Calculated properties

Ba3GeS5 (Pnma, no. 62) by r²SCAN+rVV10 → electron band mass 0.90 m0
glassy O-Nb (28.6 at.% Nb, balance O), point defect Ag(Nb), site-averaged by r2SCAN (remark: the same calculation in HSE06 failed its lab check; a learned potential made the glass) → transition level ε(0/-1) measured from the VBM 1.09 eV, transition level ε(-1/-2) measured from the VBM 1.08 eV, transition level ε(-2/-3) measured from the VBM 1.30 eV, transition level ε(-3/-4) measured from the VBM 1.68 eV, transition level ε(0/-2) measured from the VBM 1.09 eV, transition level ε(-1/-3) measured from the VBM 1.19 eV
antiperovskite Ca3SnO (Pm-3m), electrons by r²SCAN + SOC (remark: The undoped crystal's own electrons and holes change the coefficient by 10 μV/K or more up to 10¹⁸ per cm³ at 300 K, up to 10¹⁹ at 600 K and up to 10²⁰ at 900 K, and the second set's often at heavier doping and lower temperature too. Those values hang on the gap, and on giving electrons and holes the same relaxation time. r2SCAN usually makes a gap too narrow. HSE06 gives these bands a gap of 0.23 eV) → thermoelectric power (TEP) at 900 K with doping of 1e+18 per cubic centimetre -4 μV K⁻¹, thermoelectric power (TEP) at 900 K with doping of 1e+19 per cubic centimetre -56 μV K⁻¹, thermoelectric power (TEP) at 900 K with doping of 1e+20 per cubic centimetre -130 μV K⁻¹
Ti2CuAu (P4/mmm, no. 123) by r2SCAN → largest magnetic moment from the spin density integrated over an atomic sphere 0.75 μB
CuAgHgSnSe2Te2 (C2), +1.6% biaxial strain in the (010) plane by r2SCAN → largest Sn–ligand distance in the first coordination shell 2.790 Å, out-of-plane strain ε_⊥ for the (010) orientation -2.291 %
(0001) Ni2Ge(BO3)2 surface (R-3, no. 148), outermost layer half a layer of Ge, subsurface BO3, from the bulk band edges by r²SCAN+U+rVV10 → conduction band minimum below the vacuum level 2.69 eV
LuGeNO2 (Imma, no. 74) by r2SCAN → mass per unit volume 9.235 g/cm³, mean nearest-neighbor separation 1.991 Å, a 5.269 Å, length of lattice vector b 7.397 Å, lattice constant c 5.418 Å, mean distance between the lutetium site and the 11 closest atoms 2.627 Å
Y2AuAl6Ge4 (R-3m, no. 166) by r2SCAN → G-modulus 50.3 GPa, Young's modulus of elasticity 126 GPa, Poisson's coefficient ν 0.26, mass per unit volume 5.25 g/cm³, K 86.8 GPa, A^U 0.28
Na4Y3NpS8 (R-3m) by r²SCAN shifted to the HSE06 gap → long-wavelength index of refraction 2.26, clamped-ion dielectric permittivity ε(∞) 5.09, RI at 589 nm 2.51, long-wavelength birefringence 0.211, birefringence Δn at 589 nm 0.458, threshold energy for direct absorption of 1 per micrometer 1.90 eV
PrCrGe3 (P63/mmc, no. 194) by r2SCAN → CIELAB lightness L* 79, CIELAB a* -2, b* 1, colour coordinate C* (CIELAB) 2
rock-salt ZrC (Fm-3m) by HSE06 → V/N 12.9 Å^3/atom [expt.: volume = 12.98 Å³/atom (298 K, diffraction)]
Li4RhPdCd2 (P-4m2) by r2SCAN → average atomic basin volume of lithium from Bader analysis 3.6 Å^3, average atomic basin volume of rhodium from Bader analysis 30.0 Å^3, average atomic basin volume of palladium from Bader analysis 29.6 Å^3, average atomic basin volume of cadmium from Bader analysis 25.4 Å^3
LiEuLuS3 (C2/m, no. 12) by r2SCAN → magnitude of e²qQ/h at the Eu site 132 MHz, highest pure quadrupole resonance frequency of europium 39.6 MHz, electric field gradient V_zz at Lu -1.47 ×10²¹ V/m², EFG asymmetry parameter η at the Lu site 0.24, magnitude of e²qQ/h at the Lu site 124 MHz, highest pure quadrupole resonance frequency of lutetium 26.4 MHz
ordered Rb0.5K0.5Br (R-3m, no. 166) by r²SCAN+rVV10 → electron band mass 0.39 m0
palladium(II) hexafluoroantimonate (P-1, no. 2) by r²SCAN + SOC (remark: The undoped crystal's own electrons and holes change the coefficient by 10 μV/K or more up to 10¹⁹ per cm³ at 600 K and up to 10²⁰ at 900 K, and the second set's often at heavier doping and lower temperature too. Those values, of which some even have their sign reversed, hang on the gap, and on giving electrons and holes the same relaxation time. r2SCAN usually makes a gap too narrow. HSE06 gives these bands a gap of 2.87 eV; The holes are so heavy that they may hop rather than move in bands, which the calculation assumes) → intrinsic σ/τ at 600 K 0.0029 ×10¹⁸ per Ω m s, intrinsic σ/τ at 900 K 0.052 ×10¹⁸ per Ω m s
tetragonal TaO2 (110) on a trigonal La2O3 (01-11) substrate by r²SCAN+rVV10 → d_min (film–substrate) 1.91 Å, interfacial dipole energy 1.42 eV